crystal	symmetry	system	method	remark	result	experimental value
Ti2CN	R3m, no. 160	-	GGA-PBEsol	-	formation enthalpy -0.90 eV/atom	-
CaCu5-type SrCu5	-	-	phonons alone in r2SCAN, at 300 K	-	electron mean free path λ at 300 K (r2SCAN) 12.3 nm	-
B2 AuZn	-	-	GGA-PBE	doubtful	average v_F 16.03 10⁵ m/s	-
Na4SiO4	P-42_1c, no. 114	-	HSE	-	calculated bandgap 5.10 eV	-
NbRh	P4/mmm, no. 123	-	r²SCAN	-	cell volume per atom 15.6 Å^3/atom	volume = 15.38 Å³/atom (diffraction)
BaMn(CO3)2	P6_3/m, no. 176	-	r2SCAN+rVV10	-	density 4.06 g/cm3; energy relative to competing phases 17 meV per atom; cohesive energy 5.94 eV/atom	-
Ti2TaCuCd	I4mm	-	r²SCAN	-	largest local moment 0.63 μB; saturation magnetization 0.00 T; abs(P(E_F)) 0.0 %; energy gain of the FM state over the most stable alternative spin configuration -5 meV per magnetic atom	-
YPt4Al4	P4/nmm, no. 129	-	r²SCAN	-	formation enthalpy -1.13 eV/atom	-
CrSn2	C2/c, no. 15	-	GGA-PBE	-	largest local moment 2.19 μB; saturation magnetization 0.00 T; abs(P(E_F)) 0.0 %	-
LaScCu4Si4	P4/mmm, no. 123	ISPIN = 1	r²SCAN	-	density 5.78 g/cm3; cohesive energy 4.76 eV/atom; Fermi-level density of states 0.24 per eV per atom	-
Ta2Nb3	R-3m, no. 166	with the lattice vectors of Ta2Mo3	r²SCAN	-	(ρλ)_c 5.368 10⁻¹⁶ Ω m²	-
SrFe2O6	P-31m, no. 162	-	GGA-PBE	-	formation enthalpy -1.62 eV/atom	-
TiV2CN2	P-6m2, no. 187	-	GGA-PBEsol	-	density 5.866 g/cm3; average nearest-neighbour interatomic distance 2.080 Å; lattice parameter a 2.795 Å; unit cell dimension c 7.941 Å; average distance from the V site to its 6 nearest neighbors 2.076 Å	-
Na	Im-3m, no. 229	-	GGA-PBEsol	-	DOS within ~0.2 eV of E_F 0.460 states/eV per atom; average v_F 10.64 10⁵ m/s; direction-averaged Drude plasma frequency 6.024 eV; (ρλ)_avg over directions 14.01 10⁻¹⁶ Ω m²	plasma energy = 5.71 eV (bcc, optical)
BaPb2F6	I4/mmm, no. 139	-	PBE0	-	calculated bandgap 6.20 eV	-
LiInSnO4	Imma, no. 74	-	r²SCAN	-	density 5.67 g/cm3; cohesive energy 4.57 eV/atom	-